Simulation summary

DFT-r2SCAN predicts that Ni2TlSe2 (I4/mmm) has a formation energy from the elements of -0.3 eV atom⁻¹.
r2SCAN+rVV10 gives C₅H₅NICl (P1̄) a formation energy from the elements of -0.1 eV atom⁻¹.
r2SCAN+rVV10 predicts that KAlSe₂ (C2/c) has a formation energy from the elements of -1.3 eV atom⁻¹.
r2SCAN+U+rVV10 gives CoC₂O₄·2H₂O (C2/c) a formation energy from the elements of -1.2 eV atom⁻¹.
MACE-MPA-0 (machine-learned potential) gives Mn₂FeSn (P4/mmm) a formation energy from the elements of 0.1 eV atom⁻¹.
DFT-PBEsol predicts that ScMnCo₄ (F4̄3m) has a formation energy from the elements of -0.2 eV atom⁻¹.
DFT-r2SCAN predicts that K₂PtF₆ (Fm3̄m) has a formation energy from the elements of -2.4 eV atom⁻¹. Experimentally, K2PtF6 (P-3m1) has a formation enthalpy of -2055 kJ/mol (at 298 K, by solution calorimetry).
WC predicts that Ga₄P₃F₃ (Cm) has a formation energy from the elements of -1.3 eV atom⁻¹.